- monoclinic Al2S3 (aluminium sulphide) (space group Cc): PET-OMAD-S (machine-learned potential) lowest optical phonon at the zone centre (negative if imaginary) 77.76 cm⁻¹, mean linear thermal expansion coefficient at 300 K 12.85 10⁻⁶/K, mean Grüneisen parameter at 300 K 0.777, heat capacity at constant pressure at 300 K 106.20 J/(mol K), entropy at 298.15 K 121.45 J/(mol K) [experiment: Al2S3 (P61): heat capacity 105.06 J/(mol K) (298 K), standard entropy 116.9 J/(mol K) (single crystal, 298 K)]
- tetragonal In3GaN4 (space group P-4m2): PET-OMAD-S (machine-learned potential) lowest optical phonon at the zone centre (negative if imaginary) 87.55 cm⁻¹, mean linear thermal expansion coefficient at 300 K 4.350 10⁻⁶/K, mean Grüneisen parameter at 300 K 0.823, heat capacity at constant pressure at 300 K 154.96 J/(mol K), entropy at 298.15 K 173.44 J/(mol K)
- orthorhombic HgCdSeTe (space group Pmm2): DFT-PBEsol lowest optical phonon at the zone centre (negative if imaginary) 24.51 cm⁻¹, mean Grüneisen parameter at 300 K 0.435, heat capacity at constant pressure at 300 K 97.40 J/(mol K), entropy at 298.15 K 195.00 J/(mol K)
- monoclinic hafnium dioxide (HfO2) (space group P21/c): PET-OMAD-S (machine-learned potential) lowest optical phonon at the zone centre (negative if imaginary) 118.5 cm⁻¹, mean linear thermal expansion coefficient at 300 K 3.881 10⁻⁶/K, mean Grüneisen parameter at 300 K 0.730, heat capacity at constant pressure at 300 K 57.24 J/(mol K), entropy at 298.15 K 56.37 J/(mol K) [experiment: linear thermal expansion coefficient 6.5 10⁻⁶/K (monoclinic, 273 to 673 K), heat capacity 60.3 J/(mol K) (298.15 K, evaluated compilation), standard entropy 59.4 J/(mol K) (monoclinic, 298 K)]
- fluorite-type platinum dialuminide (PtAl2) (space group Fm-3m): DFT-PBEsol lowest optical phonon at the zone centre (negative if imaginary) 238.8 cm⁻¹, mean linear thermal expansion coefficient at 300 K 8.174 10⁻⁶/K, mean Grüneisen parameter at 300 K 1.537, heat capacity at constant pressure at 300 K 69.51 J/(mol K), entropy at 298.15 K 87.93 J/(mol K)
- AlB2-type zirconium diboride (ZrB2) (space group P6/mmm), at 5 GPa: DFT-PBEsol lowest optical phonon at the zone centre (negative if imaginary) 474.1 cm⁻¹, mean linear thermal expansion coefficient at 300 K 4.242 10⁻⁶/K, thermal expansion coefficient across the c axis at 300 K 3.654 10⁻⁶/K, thermal expansion coefficient along the c axis at 300 K 5.416 10⁻⁶/K, mean Grüneisen parameter at 300 K 1.305, heat capacity at constant pressure at 300 K 47.28 J/(mol K) [experiment: ZrB2 (AlB2 type (C32), P6/mmm) at ambient pressure: linear thermal expansion coefficient 5.9 10⁻⁶/K (ceramic); ZrB2 (C32, P6/mmm) at ambient pressure: heat capacity 48.2 J/(mol K) (298 K); ZrB2 (hexagonal, P6/mmm) at ambient pressure: linear thermal expansion coefficient 6.8 10⁻⁶/K (in the basal plane, 298 to 1273 K), linear thermal expansion coefficient 5.9 10⁻⁶/K (along c, 298 to 1273 K)]
- rhombohedral TlBiSe2 (thallium bismuth selenide) (space group R-3m): DFT-PBEsol lowest optical phonon at the zone centre (negative if imaginary) 46.07 cm⁻¹, mean linear thermal expansion coefficient at 300 K 19.00 10⁻⁶/K, mean Grüneisen parameter at 300 K 1.712, heat capacity at constant pressure at 300 K 101.00 J/(mol K), entropy at 298.15 K 202.20 J/(mol K)
- B2NP (space group P-4m2): DFT-PBEsol lowest optical phonon at the zone centre (negative if imaginary) 400.9 cm⁻¹, mean linear thermal expansion coefficient at 300 K 3.447 10⁻⁶/K, thermal expansion coefficient across the c axis at 300 K 4.104 10⁻⁶/K, thermal expansion coefficient along the c axis at 300 K 2.133 10⁻⁶/K, mean Grüneisen parameter at 300 K 0.952, heat capacity at constant pressure at 300 K 52.16 J/(mol K)
- lonsdaleite silicon (Si): PET-OMAD-S (machine-learned potential) lowest optical phonon at the zone centre (negative if imaginary) 84.35 cm⁻¹, mean linear thermal expansion coefficient at 300 K 3.404 10⁻⁶/K, thermal expansion coefficient across the c axis at 300 K 7.657 10⁻⁶/K, thermal expansion coefficient along the c axis at 300 K -5.101 10⁻⁶/K, mean Grüneisen parameter at 300 K 0.530, heat capacity at constant pressure at 300 K 20.16 J/(mol K) [experiment: Si (Fd-3m): linear thermal expansion coefficient 2.6 10⁻⁶/K (300 K), Grüneisen parameter 0.44 (single crystal, 300 K), heat capacity 19.7 J/(mol K) (298 K); Si (diamond structure, Fd-3m): linear thermal expansion coefficient 2.6 10⁻⁶/K (298 K); Si (phase not stated): linear thermal expansion coefficient 2.6 10⁻⁶/K (substrate, simulation input)]
- cubic In3BSb4 (space group P-43m): DFT-PBEsol lowest optical phonon at the zone centre (negative if imaginary) 36.09 cm⁻¹, mean linear thermal expansion coefficient at 300 K 5.701 10⁻⁶/K, mean Grüneisen parameter at 300 K 0.676, heat capacity at constant pressure at 300 K 187.68 J/(mol K), entropy at 298.15 K 318.72 J/(mol K)
- tetragonal In3AlSb4 (space group P-4m2): PET-OMAD-S (machine-learned potential) lowest optical phonon at the zone centre (negative if imaginary) 39.51 cm⁻¹, mean linear thermal expansion coefficient at 300 K 4.321 10⁻⁶/K, mean Grüneisen parameter at 300 K 0.475, heat capacity at constant pressure at 300 K 191.28 J/(mol K), entropy at 298.15 K 332.00 J/(mol K)
- cubic antiperovskite Sr3PbO: PET-OMAD-S (machine-learned potential) lowest optical phonon at the zone centre (negative if imaginary) 70.33 cm⁻¹, mean linear thermal expansion coefficient at 300 K 16.96 10⁻⁶/K, mean Grüneisen parameter at 300 K 1.517, heat capacity at constant pressure at 300 K 121.80 J/(mol K), entropy at 298.15 K 207.05 J/(mol K)
- trigonal Pd2In3 (space group P-3m1): PET-OMAD-S (machine-learned potential) lowest optical phonon at the zone centre (negative if imaginary) 87.39 cm⁻¹, mean linear thermal expansion coefficient at 300 K 15.30 10⁻⁶/K, thermal expansion coefficient across the c axis at 300 K 17.14 10⁻⁶/K, thermal expansion coefficient along the c axis at 300 K 11.63 10⁻⁶/K, mean Grüneisen parameter at 300 K 2.258, heat capacity at constant pressure at 300 K 124.95 J/(mol K)
- hexagonal AgAl (space group P-6m2): DFT-PBEsol lowest optical phonon at the zone centre (negative if imaginary) 136.6 cm⁻¹, mean linear thermal expansion coefficient at 300 K 18.11 10⁻⁶/K, thermal expansion coefficient across the c axis at 300 K 21.34 10⁻⁶/K, thermal expansion coefficient along the c axis at 300 K 11.66 10⁻⁶/K, mean Grüneisen parameter at 300 K 2.352, heat capacity at constant pressure at 300 K 49.32 J/(mol K)
- tetragonal LaRh2Si2 (space group I4/mmm): PET-OMAD-S (machine-learned potential) lowest optical phonon at the zone centre (negative if imaginary) 118.0 cm⁻¹, mean linear thermal expansion coefficient at 300 K 5.081 10⁻⁶/K, mean Grüneisen parameter at 300 K 0.897, heat capacity at constant pressure at 300 K 113.60 J/(mol K), entropy at 298.15 K 145.55 J/(mol K)
- AlGa2P2As (space group I-4m2): DFT-PBEsol lowest optical phonon at the zone centre (negative if imaginary) 80.73 cm⁻¹, mean electronic relative permittivity 10.60, mean linear thermal expansion coefficient at 300 K 4.637 10⁻⁶/K, mean Grüneisen parameter at 300 K 0.643, heat capacity at constant pressure at 300 K 132.00 J/(mol K), entropy at 298.15 K 161.16 J/(mol K)